| Formula | Symmetry | System | Theory | Remark | Result | experimental value |
|---|---|---|---|---|---|---|
| Au3P11 | Cm | - | r²SCAN | - | rms atomic displacement of gold per Cartesian direction at 298 K 0.147 Å; rms atomic displacement of phosphorus per Cartesian direction at 298 K 0.087 Å | - |
| Rb2Mg(H2P2O7)2·2H2O | P-1 | electrons | HSE06+SOC | - | Seebeck coefficient at 900 K and a carrier concentration of 1e+18 cm⁻³ -550 μV/K; Seebeck coefficient at 900 K and a carrier concentration of 1e+19 cm⁻³ -353 μV/K; Seebeck coefficient at 900 K and a carrier concentration of 1e+20 cm⁻³ -168 μV/K | - |
| AuIn7 | Fm-3m | - | r²SCAN | - | zz component of the Au electric-field-gradient tensor in its principal axis system 0.00 ×10²¹ V/m² | - |
| FeTaO4 | C2/m | - | r2SCAN+U | - | volume scaling exponent of the magnetic moment 0.08; inverse volume compressibility 187 GPa | - |
| Ti2Sn | P63/mmc | - | WC | - | volume per atom 17.7 Å^3/atom | volume = 17.81 Å³/atom (diffraction) |
| AgAu2F12 | P-1 | - | r2SCAN+rVV10 | - | shear modulus 9.8 GPa; elastic modulus 26.0 GPa; Poisson's ratio 0.32; mass per unit volume 5.97 g cm⁻³; inverse volume compressibility 24.2 GPa; universal anisotropy 1.0 | - |
| BiGaTe | Pm | - | r²SCAN | - | r²SCAN bandgap excluding SOC 1.03 eV | - |
| Ba2Pt4InSn3 | P-4m2 | - | r²SCAN | - | density of states at the Fermi level 0.58 per eV per atom | - |
| La2MnCo3Ge4 | C222 | - | PBEsol | doubtful | volume per atom 16.8 Å^3/atom | - |
| Ti3Rh2Ir | P4/mmm | - | r²SCAN | metallic, and in good metals electrons carry most of the heat | B/G ratio 2.92; longitudinal wave speed cL 5.47 km/s; transverse elastic wave velocity vt 2.66 km/s; average speed of sound 2.98 km/s; θ_Debye 362 K; theoretical minimum κL 1.0 W m⁻¹ K⁻¹ | - |
| Hf2Pd9Ag | P4/mmm | - | r²SCAN | - | bulk modulus K 175 GPa | - |
| P-4m2 InGaAs2(100) [zincblende (110)] on Fm-3m GeTe(110) | - | - | r2SCAN+rVV10 | - | work of separation 0.816 J/m2; shortest distance across the interface 2.67 Å; interface dipole potential step ΔV -0.00188 eV | - |
| SrPtBi2 | Cmcm | - | r2SCAN+rVV10 | - | density of states at the Fermi level 0.32 per eV per atom | - |
| cubic perovskite KMnF3 | - | - | r2SCAN+U | - | bulk modulus K 69 GPa | bulk modulus = 64.89 GPa (cubic perovskite, 298 K, adiabatic, from single-crystal elastic constants, ultrasonic pulse) |
| rhombohedral LaFeO3 | - | under biaxial strain of +2.4% in the (0001) plane | BEEF-vdW | - | volume per atom 12.5 Å^3/atom | unstrained LaFeO3 (Pnma): volume = 12.10 Å³/atom (50 K, diffraction) |
| RhNbO4 | I41md | - | r2SCAN shifted to the HSE06 gap | - | theoretical absorption onset relative to the band gap 0.12 eV; absorption threshold for vertical transitions at α = 10 μm⁻¹ 3.08 eV; α_dir(589 nm) 0.00 per μm; photovoltaic efficiency limit of a 0.5 μm film from direct optical transitions 9.5 % | - |
| Fe2Zn | P-3m1 | - | r²SCAN | - | magnetic moment per atom 1.59 μ_B/atom | - |
| P6/mmm YSi2(10-10) on Fm-3m LaTe(100) | - | - | r2SCAN+rVV10 | - | work of separation 1.26 J/m2; shortest distance across the interface 2.88 Å; contact potential across the interface 1.78 eV | - |
| TbNpPo4 | Imm2 | - | r2SCAN+rVV10 | One compound that might be among its lowest competing phases, Np2Po3 (structure by analogy, space group I-42d, with 40 atoms in its primitive cell), went uncalculated, so the energy above the hull may be too low | convex hull distance ΔE_hull 24 meV/atom | - |
| CaZnPb | P6_3mc | - | HSE06+SOC | - | intrinsic thermopower at 300 K -23 μV/K; intrinsic thermopower at 600 K -42 μV/K; intrinsic thermopower at 900 K -55 μV/K | - |
| LiZnPO4 | Pna21 | (010) surface, ending in O over LiZnPO2, from the bulk band edges | HSE06 | - | VBM depth below vacuum 8.73 eV | - |
| Li3SmY2Se6 | C2/m | - | r²SCAN | 4f levels left out | convex hull distance ΔE_hull 1 meV/atom; mass per unit volume 4.84 g cm⁻³ | - |
| SrCoN | Pbcm | - | PBEsol | - | E_form -0.56 eV per atom | - |
| YAuSn | P6_3mc | - | HSE06+SOC | - | intrinsic thermopower at 300 K -15 μV/K; intrinsic thermopower at 600 K -20 μV/K; intrinsic thermopower at 900 K -19 μV/K | - |